{"formula": "Na2InSnCl5", "sg": "Cmc21, No. 36", "xc": "r2SCAN+rVV10", "average QTAIM charge of Na [e]": 0.89, "average QTAIM charge of In [e]": 0.78, "average QTAIM charge of Sn [e]": 1.32, "average QTAIM charge of Cl [e]": -0.77}
{"formula": "L21 Ni2TiIn", "xc": "PBE+D3", "cell volume per atom [Å³ per atom]": 13.8}
{"formula": "InGa4N5", "sg": "R3m, No. 160", "xc": "DFT-HSE06", "calculated lowest direct bandgap [eV]": 1.799, "experiment": "InGa4N5 (alloy, P63mc): band gap = 2.66 eV (film, 45 nm, band-edge photoluminescence peak)"}
{"formula": "CsK5I6", "sg": "C2/m, No. 12", "xc": "r2SCAN+rVV10", "effective mass of holes in the [101] direction [m_0]": 2.2, "hole effective mass along [010] [m_0]": 2.6, "effective mass of holes in the [10−1] direction [m_0]": 2.8}
{"formula": "Al2TeSe", "sg": "R3m, No. 160", "case": "gap: G0W0, wavelength: 589, thickness: 500", "xc": "r2SCAN with spin-orbit coupling, by independent particles and with the shift to G0W0's gap", "spread in the absorption edge across light polarizations with SOC [eV]": 0.82, "linear absorption coefficient at a wavelength of 589 nm including spin-orbit effects [per μm]": 0, "solar cell efficiency limit η_max at 500 nm absorber thickness including spin-orbit interaction [%]": 6.1, "high-frequency dielectric constant in the independent-particle approximation with spin-orbit coupling": 6.43}
{"formula": "BaAg2HfSe4", "sg": "I222, No. 23", "xc": "DFT-r2SCAN", "E_f [eV/atom]": -1.20}
{"formula": "Y3Pd5", "sg": "P-62m, No. 189", "xc": "DFT-r2SCAN", "unscreened intraband plasma energy [eV]": 3.14, "lowest principal unscreened plasma frequency [eV]": 2.90, "lowest plasmon excitation energy [eV]": 10.76, "absorptance averaged over the solar spectrum in the opaque limit [%]": 44, "visible light transmittance of a 10 nm film [%]": 29, "spectral extent of optical hyperbolicity [eV]": 0.00}
{"formula": "InAlB2N4", "sg": "P3m1", "xc": "DFT-HSE06", "calculated lowest direct bandgap [eV]": 2.023, "median energy of optical transitions [eV]": 10.09}
{"formula": "RaSnS2", "sg": "P21/c, No. 14", "xc": "r2SCAN+rVV10", "calculated band-gap energy [eV]": 2.18}
{"formula": "C12H12Br2N2Zn", "sg": "P-1, No. 2", "xc": "r2SCAN+rVV10", "cell volume per atom [Å³ per atom]": 11.4}
{"formula": "MgCdZn2S4", "sg": "I-42m", "case": "holes", "xc": "r2SCAN + spin-orbit coupling", "max. power factor/τ (T = 300 K) [×10¹⁰ W/(m K² s)]": 19, "max. power factor/τ (T = 600 K) [×10¹⁰ W/(m K² s)]": 53, "max. power factor/τ (T = 900 K) [×10¹⁰ W/(m K² s)]": 84}
{"formula": "BaSrZnS3", "sg": "Pnma", "case": "at 300 K", "xc": "r2SCAN+rVV10", "ω at 50% κ_ph accumulation [cm^-1]": 45, "ω at 90% κ_ph accumulation [cm^-1]": 112}